Calculated properties

CuAu-I-type MnPt was studied in revTPSS, where its V/N equals 14.1 Å³ per atom. In the lab, it shows a volume of 13.79 Å³/atom (diffraction).

Within DFT (r2SCAN), OsPd8Au3Sn12 (P2/m) is found to have a V/N of 20.7 Å³ per atom.